First-principles data

1. triclinic C<sub>7</sub>H<sub>7</sub>KO<sub>6</sub>S (No. 2): r²SCAN+rVV10 principal component of the electric field gradient at the potassium site 1.49 ×10²¹ V/m², EFG asymmetry parameter η at the K site 0.18, abs(C<sub>Q</sub>) for K 2.18 MHz, max. NQR freq. (K) 1.10 MHz, principal component of the electric field gradient at the sulfur site -1.26 ×10²¹ V/m², EFG asymmetry parameter η at the S site 0.96
2. BaSr2CoO5 (I4/mcm): r²SCAN+U hole effective mass in the ab plane 23 m_0, hole effective mass along the c axis 0.49 m_0
3. orthorhombic ordered Mg<sub>0.5</sub>Zn<sub>0.5</sub>Se (No. 33), Se vacancy, site 4a: 0.09 0.13 0.38: r²SCAN+rVV10 with HSE06 band edges unpaired electron count at charge +2 0.00, unpaired electron count at charge 0 0.00, unpaired electron count at charge -1 1, unpaired electron count at charge -2 0.00
4. amorphous Al56Mg25Si11Ti8 oxide: HSE06 hybrid DFT (remark: a learned potential made the glass) computed gap with tail states 4.460 eV
5. orthorhombic Cs<sub>2</sub>Pt<sub>3</sub>Se<sub>4</sub> (No. 69): r²SCAN+rVV10 cell volume per atom 28.5 A^3/atom
6. orthorhombic Ag<sub>3</sub>CrF<sub>8</sub> (No. 21): r²SCAN+U (remark: has imaginary modes) maximum imaginary frequency in the phonon spectrum (given as negative) -19 cm-1
7. triclinic RbSbS<sub>2</sub> (No. 2), S vacancy, Wyckoff position 2i (0.33, 0.98, 0.37), at the chemical potential limit that most favours the defect: r²SCAN+rVV10 with HSE06 band edges (remark: further charges may be stable) defect formation energy of the +2 charge state for E<sub>F</sub> at the valence band edge -0.99 eV, defect formation energy of the +1 charge state for E<sub>F</sub> at the valence band edge -0.13 eV, defect formation energy of the 0 charge state for E<sub>F</sub> at the valence band edge 0.89 eV
8. C₇H₅AgN₂ (P2₁/c): r²SCAN+rVV10 E above hull 209 meV/atom, cohesive energy (E<sub>coh</sub>) 5.18 eV atom⁻¹, density 2.52 g/cm3
9. tetragonal ordered SrZr<sub>0.5</sub>Ti<sub>0.5</sub>N<sub>2</sub> (No. 129): r2SCAN meta-GGA computed band gap 0.95 eV
10. RbI(100) [Fm-3m]/Ba<sub>4</sub>As<sub>2</sub>O(001) [I4/mmm]: r²SCAN+rVV10 with HSE06 band edges E<sub>v</sub>(RbI) - E<sub>v</sub>(Ba<sub>4</sub>As<sub>2</sub>O) -2.22 eV, E<sub>c</sub>(RbI) - E<sub>c</sub>(Ba<sub>4</sub>As<sub>2</sub>O) 1.25 eV
11. tetragonal Ba<sub>2</sub>Sc<sub>2</sub>P<sub>2</sub>O (No. 139): r2SCAN meta-GGA computed band gap 0.00 eV
12. triclinic RhO<sub>2</sub>F<sub>6</sub> (No. 2), at 8 GPa: PBEsol+SOC max. atomic spin moment m<sub>s</sub> 0.433 μ_B, magnitude of the largest atomic orbital magnetic moment 0.065 μ_B
13. monoclinic InTa(PO<sub>4</sub>)<sub>2</sub>(SO<sub>4</sub>) (No. 9), In interstitial, under the most favorable growth conditions for the defect: r²SCAN with HSE06 band edges (remark: further charges may be stable) defect formation energy of the +3 charge state for E<sub>F</sub> at the valence band edge -4.63 eV, defect formation energy of the +2 charge state for E<sub>F</sub> at the valence band edge -2.91 eV, defect formation energy of the +1 charge state for E<sub>F</sub> at the valence band edge -1.29 eV
14. rhombohedral SrSn<sub>4</sub>Se<sub>8</sub> (No. 166), at T = 300 K: r²SCAN+rVV10 (remark: metallic, and in good metals electrons carry most of the heat; the lattice part leaves out scattering by electrons, so may be too high) lattice contribution to the thermal conductivity along a within one grain of size 100 nm 1.2 W/mK, κ<sub>L</sub> ∥ b (within one 100 nm grain) 1.2 W/mK, single-grain lattice thermal conductivity κ<sub>l</sub> (c axis, 100 nm grain) 0.53 W/mK
15. rhombohedral CuNbO<sub>3</sub> (No. 167): r2SCAN meta-GGA (remark: has imaginary modes) maximum imaginary frequency in the phonon spectrum (given as negative) -119 cm-1, maximum phonon frequency 792 cm-1
16. tetragonal Hf<sub>4</sub>CuAu (No. 123): r2SCAN meta-GGA number of 5d electrons per hafnium atom in filled states 3.1, occupied Hf 5d band centre relative to E<sub>F</sub> -1.85 eV, number of 3d electrons per copper atom in filled states 9.6, occupied Cu 3d band centre relative to E<sub>F</sub> -3.47 eV, number of 5d electrons per gold atom in filled states 9.5, occupied Au 5d band centre relative to E<sub>F</sub> -5.41 eV
17. rock-salt SrO (Fm-3m), -1.2% biaxial strain in the (110) plane: rigid-ion Morse (force field) cell volume per atom 16.8 A^3/atom; vs experiment: unstrained SrO (Fm-3m): volume 17.01 Å³/atom (diffraction)
18. orthorhombic Ra<sub>2</sub>B<sub>5</sub>O<sub>9</sub>I (No. 34), B vacancy, 4c site (0.26, 0.99, 0.13): r²SCAN with HSE06 band edges (remark: further charges may be stable) ZPL (h⁺ capture at q = -3) 2.96 eV, Franck–Condon shift for hole capture at charge -3 1.22 eV, mean phonon energy of the q → q + 1 hole-capture transition with q = -3 52 meV, classical activation barrier to radiationless hole capture at a centre of charge -3 0.62 eV, free-to-bound emission peak (radiative hole capture, initial q = -3) 1.74 eV, emission FWHM at 300 K for hole capture in charge state -3 0.68 eV
19. AgGaS<sub>2</sub>(101) [I-42d]/ZnSiAs<sub>2</sub>(101) [I-42d]: r²SCAN+rVV10 work of separation W<sub>sep</sub> 0.82 J m⁻², shortest interfacial contact distance 2.38 Å, interface dipole potential step -0.06 eV
20. orthorhombic Ba<sub>4</sub>CoTi<sub>2</sub>O<sub>10</sub> (No. 64): r²SCAN+U conduction-band effective mass 22.00 m_0
21. LaAu2(SO4)4 (C2/m), at 300 K: r2SCAN meta-GGA median velocity of phonons carrying heat along the best-conducting direction 1.6 km/s, median relaxation time of heat-carrying phonons along the highest-κ direction 6.2 ps
22. Zn3Se2S (Cc): r2SCAN meta-GGA (remark: signs depend on the cell's orientation) Pockels coefficient r<sub>33</sub> 2.56 pm/V, Pockels coefficient r<sub>11</sub> -1.80 pm/V, Pockels coefficient r<sub>62</sub> 1.80 pm/V, Pockels coefficient r<sub>21</sub> 1.79 pm/V, Pockels coefficient r<sub>42</sub> -1.29 pm/V, Pockels coefficient r<sub>51</sub> -1.28 pm/V
23. monazite-type SrCrO<sub>4</sub>: PBE+D3 heat of formation -2.45 eV atom⁻¹; vs experiment: formation enthalpy -1435 kJ/mol, or -2.479 eV/atom (monoclinic)
24. KMnPO3F3 (P21/c): r²SCAN+U average atomic basin volume of potassium from Bader analysis 19.1 Å^3, average atomic basin volume of manganese from Bader analysis 7.8 Å^3, average atomic basin volume of phosphorus from Bader analysis 2.8 Å^3, average atomic basin volume of oxygen from Bader analysis 15.4 Å^3, average atomic basin volume of fluorine from Bader analysis 14.5 Å^3
25. tetragonal SrPd<sub>2</sub>Si<sub>2</sub> (No. 129), shear strain of +2.25% between the [001] and [110] directions: HLE17 density of states within about 0.2 eV of the Fermi energy 0.453 states/eV per atom
26. K2Cd2OSe2 (C2/m): r²SCAN+rVV10 energy separation between the two highest valence bands 0.01 eV
27. tetragonal ordered Sn<sub>0.5</sub>Ge<sub>0.5</sub>S<sub>2</sub> (No. 82), (100) plane strained biaxially by +1.5%: DFT-LDA lowest Γ-point phonon frequency excluding acoustic modes (imaginary reported as negative) 73.90 cm-1
28. CaCu2GeSi (I4mm): r2SCAN meta-GGA shortest Cu–Si bond length 2.37 Å, shortest Ge–Si bond length 2.43 Å, shortest Ca–Ge bond length 3.11 Å
29. orthorhombic ordered In<sub>0.4</sub>Ga<sub>0.6</sub> (No. 43): r2SCAN meta-GGA cell volume per atom 21.8 A^3/atom
30. Sr2BiInO6 (P21/c), electrons: r²SCAN with spin–orbit coupling highest power factor normalised by the relaxation time at 900 K 15 ×10¹⁰ W/(m K² s)
31. Na2LiPS4 (I-42m): r2SCAN meta-GGA heat of formation -1.05 eV atom⁻¹
32. Fm-3m Al(111) on Pm-3m ScPt3(111): r²SCAN+rVV10 ideal work of separation 4.30 J m⁻², shortest interfacial contact distance 2.56 Å, work function of Al minus that of ScPt<sub>3</sub> -0.820 eV